Computed values

[PET-OMAD-S (machine-learned potential)] Cu4IBr3 (space group No. 215): G_Hill = 12.67 GPa, Young's modulus E in the Hill approximation = 35.16 GPa, maximum phonon frequency at Γ (simulation cell) = 166.8 cm-1, ΔH_mix relative to CuBr (F-43m) and CuI (F-43m) = 5.353 meV atom⁻¹, isotropic Poisson ratio (VRH) = 0.388, longitudinal sound velocity vl (polycrystalline) = 3.506 km s⁻¹
[PET-OMAD-S (machine-learned potential)] KNaTe (space group No. 129): G_Hill = 9.10 GPa, Young's modulus E in the Hill approximation = 23.04 GPa, second-order elastic constant C11 = 29.38 GPa, second-order elastic constant C12 = 5.54 GPa, second-order elastic constant C13 = 12.87 GPa, second-order elastic constant C33 = 27.18 GPa
[DFT-PBEsol] Ga2AlNAs2 (space group No. 119): G_Hill = 46.17 GPa, Young's modulus E in the Hill approximation = 118.4 GPa, second-order elastic constant C11 = 162.6 GPa, second-order elastic constant C12 = 44.43 GPa, second-order elastic constant C13 = 67.36 GPa, second-order elastic constant C33 = 132.2 GPa
[PET-OMAD-S (machine-learned potential)] rock-salt KF: G_Hill = 17.92 GPa, Young's modulus E in the Hill approximation = 45.15 GPa, second-order elastic constant C11 = 66.10 GPa, second-order elastic constant C12 = 13.95 GPa, second-order elastic constant C44 = 13.88 GPa, isotropic Poisson ratio (VRH) = 0.260 [expt.: shear modulus 16.4 GPa, Young's modulus 41 GPa, C11 64.9 GPa (single crystal, 300 K), C12 14.6 GPa (single crystal, 300 K), C44 12.73 GPa (single crystal, 200 K), Poisson's ratio 0.275 (rock salt, 295 K, Hill average of single-crystal constants, ultrasonic pulse)]
[PET-OMAD-S (machine-learned potential)] B2 MgAg (space group Pm-3m): G_Hill = 27.13 GPa, Young's modulus E in the Hill approximation = 71.72 GPa, second-order elastic constant C11 = 80.30 GPa, second-order elastic constant C12 = 60.40 GPa, second-order elastic constant C44 = 51.66 GPa, maximum phonon frequency at Γ (simulation cell) = 254.5 cm-1 [expt.: C11 84 GPa (B2, single crystal, 298 K), C12 56.35 GPa (beta', single crystal, 300 K), C44 49.4 GPa (beta', single crystal, 200 K)]
[PET-OMAD-S (machine-learned potential)] CaTiO3 (space group No. 148): G_Hill = 61.84 GPa, Young's modulus E in the Hill approximation = 162.0 GPa, second-order elastic constant C11 = 264.9 GPa, second-order elastic constant C12 = 130.3 GPa, second-order elastic constant C13 = 80.31 GPa, second-order elastic constant C33 = 197.9 GPa [expt.: CaTiO3 (perovskite, Pnma): shear modulus 104 GPa (isotropic aggregate)]
[GFN1-xTB (tight binding)] InAl2P2As (space group No. 119): G_Hill = 27.59 GPa, Young's modulus E in the Hill approximation = 73.00 GPa, second-order elastic constant C11 = 111.9 GPa, second-order elastic constant C12 = 42.00 GPa, second-order elastic constant C13 = 57.84 GPa, second-order elastic constant C33 = 82.18 GPa
[PET-OMAD-S (machine-learned potential)] MgZnSSe (space group No. 156): G_Hill = 21.50 GPa, Young's modulus E in the Hill approximation = 57.37 GPa, second-order elastic constant C11 = 86.59 GPa, second-order elastic constant C12 = 43.72 GPa, second-order elastic constant C13 = 37.70 GPa, second-order elastic constant C33 = 108.4 GPa